DFT results

r2SCAN gives Ca2Nb2O6F in I4_122 a cell volume per atom of 13 Å3/atom. Experimentally, Ca2Nb2O6F (Fd-3m) has a volume of 12.95 Å³/atom (diffraction). r2SCAN+rVV10 predicts that Sr5Sb3 in P63/mcm has an average phonon frequency of 96 cm-1, a ΘD from the first moment of the phonon DOS of 185 K, a largest phonon band gap of 0 cm-1, an E_ZPE of 17.9 meV/atom and a constant-volume specific heat (Cv, 298 K) of 0.243 J/(g K). HSE06 predicts that Rb5PTe in P4/mmm has a calculated smallest direct gap of 0.96 eV, a calculated energy gap including spin-orbit interaction of 0.71 eV and a calculated minimum direct band gap with spin-orbit coupling of 0.96 eV. r2SCAN shifted to the HSE06 gap predicts that Sn(AsO4)(OH) in P-1 has a zero-frequency electronic refractive index of 1.72, a high-frequency dielectric constant of 2.97, a refractive index at a wavelength of 589 nm of 1.75, a zero-frequency electronic birefringence Δn(0) of 0.031, a birefringence Δn at 589 nm of 0.032 and an Abbe number of 46. r2SCAN+rVV10 predicts that P6/mmm FeSn(0001) on F-43m InSb(111)A (remark: this method failed a lab check: work of separation) has an ideal work of separation of 1.73 J m-2. TASK predicts that TlAgSe2 in P-31m (after r2SCAN+rVV10 structural relaxation) has a calculated bandgap of 0.0 eV. When TlAgSe2 (phase not stated) is measured, the band gap is 0.72 eV. r2SCAN+rVV10 gives Na3Nd2ErTe6 in C2/m a mean net atomic charge of Na from Bader analysis of 0.86 e, a mean net atomic charge of Nd from Bader analysis of 1.77 e, a mean net atomic charge of Er from Bader analysis of 1.81 e and a mean net atomic charge of Te from Bader analysis of -1.32 e. r2SCAN+rVV10 gives Mn2Au (110) [I4/mmm]/Fe3Al2Si3 (001) [P-1] (remark: this method failed a lab check: work of separation) an ideal work of separation of 3.32 J m-2. r2SCAN gives Fr5RbF6 in C2/m an enthalpy of formation of -2.8 eV per atom. PET-MAD-S 1.6 (machine-learned potential) predicts that neutral V_{Se} (5-fold site) in K2Se5 in C2/m (28-atom cell, K-rich growth conditions) has an E_form of -0.5 eV. a hydrogen-like model (on r2SCAN+rVV10's band mass) gives Mg_{i} in Ga2BiP in I-42d (remark: a hydrogen-like estimate) a donor ionization energy of 0.00 eV and a deepest defect level measured from the nearest band edge of 0.01 eV. r2SCAN predicts that PbCl2-type BaCl2(0 0 1) surface has a surface energy σ of 0.3 J m-2. HSE06 predicts that Cs2RbScBi2 in Ibam has a calculated smallest direct gap of 1.07 eV, a calculated energy gap including spin-orbit interaction of 0.88 eV and a calculated minimum direct band gap with spin-orbit coupling of 0.88 eV. r2SCAN predicts that SrNb6O16 in Amm2 has a magnetic moment of 0.0 μB/atom. PET-OMat-S (machine-learned potential) gives ordered LiMg0.5Zn0.5As in P-4m2 (SL with (m, n) = (1, 1)) an enthalpy of formation of -0.6 eV per atom. HSE06 + SOC gives hole carriers in ordered Ag2Te0.75Se0.25 in P1 a maximum power factor per unit relaxation time (PF/τ) at room temperature of 9.7 ×10¹⁰ W/(m K² s), a maximum power factor per unit relaxation time (PF/τ) at 600 K of 19 ×10¹⁰ W/(m K² s) and a maximum power factor per unit relaxation time (PF/τ) at 900 K of 27 ×10¹⁰ W/(m K² s). r2SCAN predicts that GeSeS in I2_12_12_1 (temperature: 300, carriers: holes, doping: 19) has a μh (AMSET, 300 K, second-best axis) of 15 cm² V⁻¹ s⁻¹, a polar optical phonon (POP) fraction of intrinsic hole scattering at room temperature of 95 %, a 1/τ_POP (holes, pure crystal, 300 K) of 87.3 per ps, a hole drift mobility μ computed using AMSET at a carrier density of 10¹⁹ cm⁻³ and 300 K of 19 cm² V⁻¹ s⁻¹, an AMSET electrical conductivity at room temperature for a hole concentration of 10¹⁹ cm⁻³ of 30 S/cm and a p-type PF_max (AMSET, best axis, 300 K) of 11.2 μW/(cm K²). WC gives LaMnO3 in Pm-3m a N(E) within ~0.2 eV of EF of 0.227 states/eV per atom, a spin polarization near the Fermi level of -26.86 % and a largest local magnetic moment (spin contribution) of 3.167 μB. In experiments on LaMnO3 (orthorhombic, Pnma), the ordered moment is 3.7 μB (for Mn, 4.2 K). r2SCAN+D3(BJ)-ATM gives alpha-PbO2-type SiO2 a static εr of 11. Experimentally, SiO2 (phase not stated) has a static permittivity of 3.9. r2SCAN+rVV10 predicts that thallium chloride (110) [Pm-3m]/silica (10-10) [P3_221] has a shortest film–substrate distance of 2.10 Å. PBEsol gives the (010) surface of CaMn2Bi2 in P21/m (6.1 Å film) (remark: not the ground state) a mean nearest-neighbour (NN) spacing of 2.738 Å, a vertical distance between the film's topmost and bottommost nuclei of 4.591 Å and a minimum interatomic distance of 2.593 Å. r2SCAN gives HfMn2 in P6_3/mmc an electron occupation of the 5d subshell per hafnium atom of 3.2, a centroid of the occupied Hf 5d PDOS (EF = 0) of -1.87 eV, an electron occupation of the 3d subshell per manganese atom of 5.7 and a centroid of the occupied Mn 3d PDOS (EF = 0) of -2.66 eV. PBEsol+DMFT predicts that MnAu4Mg3 in I4/mmm has a largest screened d-shell local moment in the paramagnetic phase of 3.689 μB and a maximum short-time (τ = 0) d-shell moment of 3.783 μB. r2SCAN+rVV10 predicts that Cs3Sm3PuS8 in R-3m has an electron effective mass m* of 11.00 m0. r2SCAN+rVV10 gives CsMnTe2 in C2/m a cell volume per atom of 34 Å3/atom. HSE06 predicts that a film, in (010) orientation, of MnFe3Co (~8 Å thick, indexed on the ordered crystal's axes, outermost Mn replaced by Pt) has a N(E) within ~0.2 eV of EF of 0.359 states/eV per atom, a spin polarization near the Fermi level of -40.91 % and a largest local magnetic moment (spin contribution) of 3.596 μB. r2SCAN predicts that Sc4HfRu in P4/mmm has a minimum Sc–Ru interatomic distance of 2.74 Å and a minimum Sc–Hf interatomic distance of 3.15 Å. r2SCAN+D4 predicts that ordered CsSbSe0.5Te1.5 in P1 has an electron effective mass m* of 0.71 m0. HSE06 gives C13H11N3O2 in Cc a calculated smallest direct gap of 2.19 eV and a calculated energy gap including spin-orbit interaction of 2.19 eV. r2SCAN+rVV10 gives RbBiSn2Cl8 in P-1 an electron occupation of the 4p subshell per rubidium atom of 6.0, a barycentre of the filled part of the Rb 4p band referenced to the valence band edge Ev of -9.46 eV, an electron occupation of the 6s subshell per bismuth atom of 2.0, a barycentre of the filled part of the Bi 6s band referenced to the valence band edge Ev of -9.62 eV, an electron occupation of the 6p subshell per bismuth atom of 1.8 and an electron occupation of the 5s subshell per tin atom of 1.9. HSE06 predicts that NdTh2Sb3Te in Cc (remark: 4f levels left out) has a calculated smallest direct gap of 0.52 eV. r2SCAN+U gives V2WO6 in P42/mnm a G-modulus of 99.8 GPa, a Young's modulus E of 261 GPa, a Poisson ratio of 0.31, a theoretical density of 6.61 g/cc, a K of 226 GPa and a universal anisotropy index A^U of 1.4. Experiment gives it a density of 6560 kg/m³.